DFT results

LiRaN (P2_13, cubic) by r2SCAN+rVV10 → computed band gap 1.61 eV
NaKCd2As2 (P4mm) by DFT-HSE06 → computed band gap 0.59 eV
CsAcTeSe (R3m), +0.5% uniaxial strain along [11-20] by DFT-HSE06 → computed band gap 2.75 eV
Mg2Cd5STe6 (R3m, rhombohedral), +2.4% biaxial strain in the (0001) plane, other dimensions held by GW (G0W0 from r2SCAN) → computed band gap 1.34 eV
molybdenum dinitride (P-6m2, hexagonal) by DD-RSH-CAM → computed band gap 1.17 eV
Mg3SrO4 (Cmmm, orthorhombic) by DFT-r2SCAN → computed band gap 4.00 eV
NaNiFeF6 (P-31c, trigonal) by r2SCAN+U → computed band gap 3.48 eV
Cu3Sn (P6_3/mmc, hexagonal) by DFT-HSE06 → computed band gap 0.00 eV [measured: Cu3Sn (phase not stated): band gap 0 eV (a metal, no gap)]
Y2ScN3 (Immm, orthorhombic) by DFT-HSE06 → computed band gap 1.03 eV
Mg2Pd8Sn (C2/m, monoclinic) by DFT-HSE06 → computed band gap 0.00 eV
YScIn2N4(010) slab (P2_1/m, monoclinic), 8.3 Å film by DFT-r2SCAN → computed band gap 0.21 eV
Zr4GeSb3 (Pm-3m, cubic) by DFT-r2SCAN → computed band gap 0.00 eV
ordered Ga0.75Al0.25P0.25As0.75 (Pmm2, orthorhombic) by DFT-HSE06 → computed band gap 1.83 eV
W2Sn2S5Se3 (P3m1) by DFT-HSE06 → computed band gap 0.00 eV
RhV3S8 (C2, monoclinic) by DFT-HSE06 → computed band gap 0.49 eV
ZrTa5Pt2 (P-4m2, tetragonal), on the lattice of TiTa5Pt2 by PBEsol+SOC → computed band gap 0.00 eV
RhTiRuSe4 (Cm, monoclinic) by DFT-HSE06 → computed band gap 0.00 eV
LiLaRhSb (F-43m) by DFT-HSE06 → computed band gap 0.99 eV
Sb2Te2S (R-3m, rhombohedral) by GW (G0W0 from HSE06) → computed band gap 0.55 eV
Gd3BiRh4O14 (R-3m, rhombohedral) by DFT-r2SCAN → computed band gap 0.00 eV
Zr2PtGe2(100) slab (P4/mbm, tetragonal), 6.5 Å film by HISS → computed band gap 0.60 eV
ordered ZnTe0.5Se0.5 (Cm, monoclinic), +0.8% biaxial strain in the (001) plane by DFT-PBEsol → computed band gap 1.03 eV [measured: unstrained ZnTe0.5Se0.5 (alloy, F-43m): band gap 2.3 eV]
CaPd2Au4 (I4/mmm, tetragonal) by DFT-PBEsol → computed band gap 0.00 eV
Pr(SO4)Cl (P2_1/c, monoclinic) by DFT-HSE06 (remark: 4f levels left out) → computed band gap 6.27 eV
CsGaS2 (R-3m, rhombohedral) by DFT (LDA) → computed band gap 1.34 eV
silver copper sulfide (Pnma, orthorhombic) by DFT-HSE06 → computed band gap 1.33 eV [measured: AgCuS (room-temperature orthorhombic (beta), Cmc21): band gap 0.9 eV (optical diffuse reflectance)]
GeS2 (Pna21) by DFT-HSE06 → computed band gap 3.46 eV [measured: GeS2 (phase not stated): band gap 3.4 eV]
Mn3Sn (Cmcm) by DFT-r2SCAN → computed band gap 0.00 eV [measured: Mn3Sn (P63/mmc): band gap 0 eV (a metal, no gap)]
NaPb2NpO6 (P2_1/c, monoclinic) by DFT-r2SCAN → computed band gap 1.01 eV
CuCoTeO6 (Pc) by DFT-HSE06 → computed band gap 2.01 eV
Na3PaU2Se6 (C2/m) by DFT-HSE06 → computed band gap 0.00 eV
C11H10O2 (P-1) by DFT-HSE06 → computed band gap 3.51 eV